First-principles data

Within G0W0@r²SCAN (with r²SCAN's spin-orbit coupling added), Y$_{2}$Te$_{5}$O$_{13}$ (space group P$\bar{1}$, no. 2) is found to have a calculated smallest direct gap from G0W0 with spin-orbit coupling of 4.92 eV and a calculated energy of the minimum direct gap above E$_{g}$ in G₀W₀ with SO coupling of 0.08 eV.

SrRu$_{2}$P$_{2}$ (space group I4/mmm, no. 139) was studied in DFT (r2SCAN), where its ρ$_{ph}$(300 K) along the best-conducting direction (r2SCAN) equals 22.21 uOhm cm, its resistivity ratio of the least conductive to the most conductive direction at the r2SCAN level equals 1.13, its electrical resistivity due to phonon scattering at 77 K, calculated with Ziman's formula and the r2SCAN functional equals 3.45 uOhm cm, its temperature coefficient of the phonon-limited resistivity at room temperature in r2SCAN equals 0.38 % per K, its electron mean free time in the Drude model at room temperature equals 14.7 fs and its Drude plasma frequency calculated with r2SCAN equals 3.80 eV.

W2CoB2 (space group Immm) was studied in DFT (PBE), where its atomic volume equals 10.3 A^3/atom. Experiment gives it a volume of 10.26 Å³/atom (diffraction).

Within r²SCAN+U+rVV10, CsMnWBr6 (space group Pmma) is found to have a ρ of 4.51 g/cc and a signed distance to the hull of all other phases (positive above) of 52 meV per atom.